{"formula": "PbUF6", "sg": "Fm-3m", "xc": "HSE", "calculated VBM–CBM gap [eV]": 3.59}
{"formula": "Cd2P3Cl", "sg": "C2/c", "xc": "HSE", "calculated VBM–CBM gap [eV]": 1.90, "observed": "band gap = 1.87 eV (powder)"}
{"formula": "Hg0.364Mg0.636S", "sg": "F-43m", "case": "random alloy", "xc": "HSE", "calculated VBM–CBM gap [eV]": 2.33}
{"formula": "CaB3O3(OH)5·4H2O", "sg": "P21/c", "xc": "PBE0", "calculated VBM–CBM gap [eV]": 7.59}
{"formula": "α-quartz-type aluminum orthophosphate", "xc": "r²SCAN", "calculated VBM–CBM gap [eV]": 6.53, "observed": "AlPO4 (phase not stated): optical gap = 8.1 eV"}
{"formula": "ZrV4S8", "sg": "P63/mmc", "xc": "HSE", "calculated VBM–CBM gap [eV]": 1.07}
{"formula": "Zr2Al4C5", "sg": "R-3m", "xc": "HSE", "calculated VBM–CBM gap [eV]": 0.00}
{"formula": "Cd3Zn2Se4Te", "sg": "Imm2", "xc": "HSE", "calculated VBM–CBM gap [eV]": 1.25}
{"formula": "Ba2OBrI", "sg": "C2/m", "case": "at the lattice parameters of Sr2OBrI", "xc": "HSE", "calculated VBM–CBM gap [eV]": 4.17}
{"formula": "LuInF4", "sg": "C2/c", "xc": "r2SCAN+SOC", "calculated VBM–CBM gap [eV]": 2.88}
{"formula": "Ba2AlSe4", "sg": "P21/m", "xc": "HSE", "calculated VBM–CBM gap [eV]": 0.00}
{"formula": "LiCaTa2O6F", "sg": "Imma", "xc": "HSE", "calculated VBM–CBM gap [eV]": 5.35}
{"formula": "TiNb3C4", "sg": "Cmmm", "xc": "r²SCAN", "calculated VBM–CBM gap [eV]": 0.00}
{"formula": "Hg4S2SeTe", "sg": "I-4", "xc": "optB88-vdW", "calculated VBM–CBM gap [eV]": 0.00}
{"formula": "CuC3N3H4Cl", "sg": "P-1", "xc": "HSE", "calculated VBM–CBM gap [eV]": 3.78}
{"formula": "Ag3NbSeTe3", "sg": "R3m", "xc": "DD-RSH-CAM", "calculated VBM–CBM gap [eV]": 1.80}
{"formula": "InSc2N3", "sg": "I-4m2", "case": "at the lattice parameters of InGa2N3", "xc": "HSE", "calculated VBM–CBM gap [eV]": 3.20}
{"formula": "PbCd6Te7", "sg": "R3m", "xc": "r²SCAN", "calculated VBM–CBM gap [eV]": 1.26}
{"formula": "NaGaGe", "sg": "P63/mmc", "xc": "HSE", "calculated VBM–CBM gap [eV]": 0.68}
{"formula": "Ca3Zn2Sn3", "sg": "Cmcm", "xc": "r²SCAN", "calculated VBM–CBM gap [eV]": 0.00}
{"formula": "Ba2SrMgSe2S2", "sg": "P2/m", "case": "2:2 superlattice", "xc": "GGA-PBEsol", "calculated VBM–CBM gap [eV]": 1.66}
{"formula": "InBi (indium monobismuthide)", "sg": "Immm", "xc": "HSE", "calculated VBM–CBM gap [eV]": 0.00}
{"formula": "La2WO6", "sg": "C2/c", "xc": "HSE", "calculated VBM–CBM gap [eV]": 4.40}
{"formula": "AgSnGeS4", "sg": "Imma", "xc": "r²SCAN", "calculated VBM–CBM gap [eV]": 0.00}